Q: What does r²SCAN give for CdCa2N [Cmcm, No. 63]?
A: The net magnetic moment is 0.00 μB per atom.

Task: estimate the MS1 result for AlRbP [C2/m, No. 12].
Answer: calculated band gap 1.16 eV

Task: estimate the HSE06 result for MnBiS2Br [C2/m, No. 12].
Answer: calculated least direct gap 2.61 eV and calculated band gap with spin-orbit coupling 1.93 eV

Q: What does r2SCAN+U give for MnMgSi2O6 [C2/c, No. 15]?
A: The volume is 11.4 Å³ per atom.

Q: What does r²SCAN give for Sn4In2NiSr2 [I4/mmm, No. 139]?
A: The nearest neighbours (Ni–Sn) is 2.62 Å, the nearest neighbours (Ni–In) is 2.64 Å and the nearest neighbours (Sr–Sn) is 3.45 Å.

Q: What does r2SCAN with HSE06 band edges give for interstitial H in Ba2Ca(BO3)2 [C2/m]?
A: The transition level above valence band (+1/-1) is 3.50 eV and the transition level below conduction band (+1/-1) is 2.40 eV.

Task: estimate the r2SCAN+D4 result for Ac2HPO2 [Imm2, No. 44].
Answer: net magnetic moment 0.00 μB per atom

Q: What does r²SCAN give for Ru3MgSi2 [P4/mmm, No. 123]?
A: The electrons per atom (filled shells, Ru 4d) is 7.7, the band centre from the Fermi level (filled shells, Ru 4d) is -2.47 eV, the electrons per atom (filled shells, Si 3p) is 2.6 and the band centre from the Fermi level (filled shells, Si 3p) is -4.63 eV.

Task: estimate the AM05 result for Al4Ni2PtIr [I4mm, No. 107].
Answer: density of states within about 0.2 eV of the Fermi level 0.451 states/eV per atom

Q: What does r²SCAN give for SnZr2Mg [I4/mmm, No. 139]?
A: The states at the Fermi level is 0.53 per eV per atom.

Task: estimate the r2SCAN with HSE06 band edges result for Sr-site La (LaSr) in strontium tin oxide [Cmcm, No. 63].
Answer: transition level above valence band (+1/0) 4.09 eV and transition level below conduction band (+1/0) 0.03 eV

Q: What does r2SCAN with HSE06 band edges give for O-site N (NO) in TiCaTeO6 [P312, No. 149]?
A: The emission width at 300 K (hole capture at charge -1) is 0.70 eV.

Q: What does r2SCAN+rVV10 with HSE06 band edges give for Mg on Dy's site in Na3DyCl6 [P21/c] (in the growth that favours it most)?
A: The formation energy with Fermi level at valence band top (charge +1) is 1.08 eV, the formation energy with Fermi level at valence band top (charge 0) is 1.24 eV and the formation energy with Fermi level at valence band top (charge -1) is 3.20 eV.

Q: What does r²SCAN give for Ru7Mg2O18 [P-1, No. 2]?
A: The volume is 11.5 Å³ per atom.

Task: estimate the PBEsol result for α-MgH2 [P42/mnm] (remark: doubtful).
Answer: mean linear thermal expansion coefficient at 300 K 3.889 10⁻⁶/K, thermal expansion coefficient across the c axis at 300 K 2.140 10⁻⁶/K, thermal expansion coefficient along the c axis at 300 K 7.389 10⁻⁶/K and mean Grüneisen parameter at 300 K 0.297

Task: estimate the LDA result for K [Im-3m].
Answer: isotropic shear modulus 1.46 GPa, isotropic Young's modulus 3.96 GPa, isotropic Poisson's ratio 0.354, elastic constant C11 5.0 GPa, elastic constant C12 4.2 GPa and elastic constant C13 4.2 GPa
In the lab, it shows a shear modulus of 1.3 GPa (bcc), a Young's modulus of 3.53 GPa (bcc, 90 K), a Poisson's ratio of 0.381 (Voigt-Reuss-Hill average of measured elastic constants), a C11 of 3.71 GPa (single crystal, 298 K) and a C12 of 3.15 GPa (single crystal).

Task: estimate the r²SCAN result for Sc8CN3S3 [R-3m, No. 166].
Answer: mean Bader basin volume (Sc) 11.3 Å³, mean Bader basin volume (C) 17.0 Å³, mean Bader basin volume (N) 16.1 Å³ and mean Bader basin volume (S) 23.4 Å³

Q: What does r2SCAN+rVV10 give for Y2BrCl2 [C2/m, No. 12]?
A: The energy above hull is 0.0 meV/atom, the cohesive energy is 4.65 eV/atom and the density is 4.11 g/cm³.

Task: estimate the r2SCAN and HSE06 result for RhSrTeO6 [P-31c, No. 163].
Answer: highest polar longitudinal frequency 695 cm-1

Task: estimate the r²SCAN result for Zr2Fe12P7 [P-6].
Answer: interband ε2 (0.5 eV) 32, interband ε2 (0.75 eV) 31, interband ε2 (1 eV) 34, interband ε2 (1.25 eV) 32, interband ε2 (1.5 eV) 28 and interband ε2 (2 eV) 25

Q: What does PBEsol give for TiPd2Au4 [C2/m]?
A: The lowest optical phonon at the zone centre (negative if imaginary) is 78.18 cm⁻¹.

Q: What does r²SCAN give for rock-salt yttrium monotelluride [Fm-3m, No. 225]?
A: The formation energy is -1.52 eV per atom.

Task: estimate the r²SCAN result for Na3MnCr3Se8 [R-3m].
Answer: quadrupole coupling size (Mn) 6.89 MHz, highest NQR line (Mn) 2.07 MHz, field gradient Vzz (Cr) 0.83 ×10²¹ V/m², field gradient's asymmetry (Cr) 0.02, quadrupole coupling size (Cr) 2.99 MHz and highest NQR line (Cr) 1.50 MHz

Task: estimate the HSE06+D3 result for BeZnTe2 [I-42d, No. 122].
Answer: volume 24.2 Å³ per atom

Q: What does r2SCAN+rVV10 shifted to the HSE06 gap give for SnCa3I2 [Immm, No. 71]?
A: The calculated onset above band gap is 0.21 eV, the onset of direct absorption at 10 per μm is 1.72 eV, the direct absorption at 589 nm is 21 per μm and the efficiency of an ideal solar cell 0.5 μm thick by direct absorption is 13.7 %.

Q: What does r2SCAN+rVV10 give for P-4m2 AlInAs2(100) [zincblende (110)] covered by Fddd TiGe2(111)?
A: The shortest distance across is 2.41 Å and the interface dipole is -0.07 eV.

Q: What does PBEsol give for a (10-10) slab of Ga5Ba [P6/mmm, No. 191] (slab thickness = 7.9 Å)?
A: The work function is 4.01 eV.

Task: estimate the r²SCAN result for GaAlSi2O6 [P31m, No. 157].
Answer: mean electron effective mass 1.10 electron masses

Task: estimate the r2SCAN+rVV10 result for HgYCsI6 [C2, No. 5].
Answer: formation energy -1.18 eV per atom

Task: estimate the r2SCAN with HSE06 band edges result for Sn-site Na (NaSn) in rutile tin(IV) oxide (remark: further charges may be stable).
Answer: transition level above valence band (0/-1) 0.99 eV, transition level below conduction band (0/-1) 1.85 eV, transition level above valence band (-2/-3) 2.10 eV and transition level below conduction band (-2/-3) 0.74 eV

Task: estimate the PBEsol+DMFT result for VAu2 [Cmcm] (-1% biaxial strain in the (001) plane).
Answer: largest lasting moment of a d shell in the paramagnet 2.188 μB and largest instantaneous moment of a d shell 2.718 μB

Task: estimate the AM05 result for InAuNiPd [Pmmm, No. 47] (biaxial ε∥ = -1%, (001) plane).
Answer: volume 15.2 Å³ per atom